Simulation summary

orthorhombic RbClO4, positive charge carriers (holes)
functional: r2SCAN with spin–orbit coupling
remark: The holes are so heavy that they may hop rather than move in bands, which the calculation assumes
Seebeck coefficient α for a doping density of 1e+18/cm³ at 600 K: 906 μV K⁻¹
Seebeck coefficient α for a doping density of 1e+19/cm³ at 600 K: 707 μV K⁻¹
Seebeck coefficient α for a doping density of 1e+20/cm³ at 600 K: 509 μV K⁻¹
Seebeck coefficient α for a doping density of 1e+21/cm³ at 600 K: 311 μV K⁻¹

BaMnO2Cl (Cmcm, No. 63)
functional: r2SCAN+U
average electron effective mass: 2.60 m_0

Ti2RhIr (Cmmm, No. 65)
functional: DFT (r2SCAN)
plasma energy ħω_p: 5.52 eV
root-mean-square Fermi velocity: 3.96 ×10⁵ m/s
bulk resistivity × electron mean free path: 7.08 ×10⁻¹⁶ Ω m²
minimum plasma frequency: 5.12 eV
highest plasma frequency ωp in any direction: 6.23 eV
product of bulk resistivity and mean free path (ρ0λ) along the optimal axis: 5.40 ×10⁻¹⁶ Ω m²

BaLaFeBiO6 (Cm)
functional: hybrid DFT (HSE06)
largest atomic spin magnetic moment: 4.042 μ_B

Bi2TeSeS (C2/m, No. 12)
functional: PBEsol0
theoretical minimum direct band gap: 1.041 eV

BBr3 (P6_3/m, No. 176), pressurized to 4 GPa
functional: r2SCAN+D3(BJ)
volume: 24.0 Å³ per atom
lab value: BBr3 (P63/m) at ambient pressure: volume = 30.65 Å³/atom (diffraction)

Mg17IrZn11 (Cm, No. 8)
functional: DFT (r2SCAN)
iridium 5d density of states at the Fermi energy per eV per iridium atom: 0.39
zinc 3d density of states at the Fermi energy per eV per zinc atom: 0.005

BaAg2SiSe4 (I-42m)
functional: r2SCAN and r2SCAN+rVV10
max. EO coefficient rij: 2.31 pm/V
(n³r)_max: 38.9 pm/V
maximum electro-optic figure of merit n³r/ε (ε along the field): 3.68 pm/V

Ba2YRhO6 (Fm-3m, No. 225)
functional: DFT (r2SCAN)
highest O NQR frequency: 1.27 MHz

ScMnCu4Ga2 (P4/mmm, No. 123)
functional: DFT (r2SCAN)
compression modulus: 121 GPa

AuCuFe2O4 (P-6m2, No. 187)
functional: DFT (r2SCAN)
magnetic moment per atom: 1.25 μB/atom

Al2BiAs (I-42d)
functional: HSE06 with spin–orbit coupling
Seebeck coefficient at zero doping and 600 K with 1/τ(E) ∝ DOS(E): -865 μV K⁻¹
Seebeck coefficient at zero doping and 900 K with 1/τ(E) ∝ DOS(E): -547 μV K⁻¹

Ni4Cu2Be3Si3 (P-3m1, No. 164)
functional: DFT (r2SCAN)
volumetric mass density: 6.49 g/cm3
energy relative to competing phases: 39 meV per atom
cohesive energy: 4.67 eV per atom
Fermi-level density of states: 0.26 per eV per atom

Cs2CuVSe4 (Fddd)
functional: r2SCAN+rVV10
mean Bader basin volume V_Bader of Cs: 38.0 Å^3
mean Bader basin volume V_Bader of Cu: 14.6 Å^3
mean Bader basin volume V_Bader of V: 10.6 Å^3
mean Bader basin volume V_Bader of Se: 37.6 Å^3

Ba2Pd2SiGe5 (Amm2)
functional: HISS
theoretical energy gap: 0.00 eV

La4Sb2AsTe (P2/m, No. 10)
functional: r2SCAN+rVV10
mean Bader basin volume V_Bader of La: 24.1 Å^3
mean Bader basin volume V_Bader of Sb: 43.9 Å^3
mean Bader basin volume V_Bader of As: 38.3 Å^3
mean Bader basin volume V_Bader of Te: 42.2 Å^3

BiICl4 (C2/c)
functional: r2SCAN+rVV10
theoretical energy gap: 2.50 eV

Ca5MgZn (P4/mmm)
functional: DFT (r2SCAN)
interband imaginary permittivity ε″ at 0.5 eV: 66
interband imaginary permittivity ε″ at 0.75 eV: 35
interband imaginary permittivity ε″ at 1 eV: 29
interband imaginary permittivity ε″ at 1.25 eV: 24
interband imaginary permittivity ε″ at 1.5 eV: 15
interband imaginary permittivity ε″ at 2 eV: 6.3

Cu3Al (P4/mmm, No. 123)
functional: SevenNet-l3i5 (machine-learned potential)
volume: 12.5 Å³ per atom

BaAsSe3 (P2_1/c, No. 14)
functional: r2SCAN+rVV10
electron effective mass at 4° from the normal to the bc plane: 1.4 m_0
electron effective mass along b: 3.3 m_0
electron effective mass at 4° from the c axis: 5.4 m_0

La2Ir4InSi3 (P-4m2, No. 115)
functional: DFT (r2SCAN)
theoretical energy gap: 0.00 eV

Mn5ZnGa4 (P4/mmm)
functional: DFT (r2SCAN)
shear modulus G: 58 GPa
elastic modulus: 144 GPa

W5Ir6Pt (Immm, No. 71)
functional: DFT (r2SCAN)
DOS at the Fermi level (SOC included): 0.48 per eV per atom
binding energy per atom relative to free atoms (SOC included): 7.05 eV per atom

a-Si31.5Ca12.2O18.6N37.7
functional: r2SCAN with HSE06's shift
remark: a learned potential made the glass
theoretical Tauc gap: 4.651 eV
n (λ = 633 nm): 1.908